We ran PBEsol on SrPd2As2 in Fmmm and found that its average linear thermal expansion coefficient at 300 K is 16.41 ×10⁻⁶ K⁻¹, its average Grüneisen parameter at 300 K is 2.172, its isobaric heat capacity C_p at T = 300 K is 125.85 J/(mol K) and its standard entropy at 298.15 K is 206.85 J/(mol K). Experiment gives SrPd2As2 (I4/mmm) a heat capacity of 124 J/(mol K) (300 K, relaxation calorimetry).
We ran PBEsol on rock-salt SrSe in Fm-3m and found that its average linear thermal expansion coefficient at 300 K is 14.43 ×10⁻⁶ K⁻¹, its average Grüneisen parameter at 300 K is 1.456, its isobaric heat capacity C_p at T = 300 K is 49.42 J/(mol K) and its standard entropy at 298.15 K is 81.18 J/(mol K).
When intermetallic YTi2Al9 in P-3m1 is calculated with r2SCAN, the average linear thermal expansion coefficient at 300 K is 11.79 ×10⁻⁶ K⁻¹, the average Grüneisen parameter at 300 K is 1.614, the isobaric heat capacity C_p at T = 300 K is 273.7 J/(mol K) and the standard entropy at 298.15 K is 283.7 J/(mol K).
When intermetallic Cu3Sn in Pm-3m is calculated with PBEsol, the average linear thermal expansion coefficient at 300 K is 19.61 ×10⁻⁶ K⁻¹, the average Grüneisen parameter at 300 K is 2.605, the isobaric heat capacity C_p at T = 300 K is 101.48 J/(mol K) and the standard entropy at 298.15 K is 154.32 J/(mol K). Experiment gives Cu3Sn (phase not stated) a heat capacity of 101 J/(mol K) (298 K). Experiment gives Cu3Sn (ε, orthorhombic, Cmcm) a linear thermal expansion coefficient of 19 10⁻⁶/K.
We ran PET-OMAD-S (machine-learned potential) on Al2Ag2SeS3 in C2 and found that its average linear thermal expansion coefficient at 300 K is 3.885 ×10⁻⁶ K⁻¹, its average Grüneisen parameter at 300 K is 0.455, its isobaric heat capacity C_p at T = 300 K is 178.64 J/(mol K) and its standard entropy at 298.15 K is 263.76 J/(mol K).
When rock-salt InP in Fm-3m is calculated with PET-OMAD-S (machine-learned potential), the average linear thermal expansion coefficient at 300 K is 15.65 ×10⁻⁶ K⁻¹, the average Grüneisen parameter at 300 K is 1.939, the isobaric heat capacity C_p at T = 300 K is 48.96 J/(mol K) and the standard entropy at 298.15 K is 74.62 J/(mol K). In the lab, InP (F-43m) shows a Grüneisen parameter of 0.6 (high-temperature value, thermal expansion) and a standard entropy of 59.8 J/(mol K) (298 K). In the lab, InP (cubic, F-43m) shows a heat capacity of 45.44 J/(mol K). In the lab, InP (zincblende, F-43m) shows a linear thermal expansion coefficient of 4.5 10⁻⁶/K (298 K).
We ran r2SCAN on CsCl-type CsI in Pm-3m and found that its average linear thermal expansion coefficient at 300 K is 48.41 ×10⁻⁶ K⁻¹, its average Grüneisen parameter at 300 K is 2.114, its isobaric heat capacity C_p at T = 300 K is 54.22 J/(mol K) and its standard entropy at 298.15 K is 123.50 J/(mol K). Experimentally, it has a linear thermal expansion coefficient of 50 10⁻⁶/K (cubic, single crystal), a Grüneisen parameter of 1.94 (CsCl type, 286 K, from expansion, bulk modulus and heat capacity, ultrasonic pulse), a heat capacity of 52.8 J/(mol K) (298.15 K, evaluated compilation) and a standard entropy of 123.1 J/(mol K) (B2, 298.15 K).
When RuAl in P4/mmm is calculated with r2SCAN, the average linear thermal expansion coefficient at 300 K is 7.663 ×10⁻⁶ K⁻¹, the average Grüneisen parameter at 300 K is 1.810, the isobaric heat capacity C_p at T = 300 K is 45.78 J/(mol K) and the standard entropy at 298.15 K is 50.46 J/(mol K).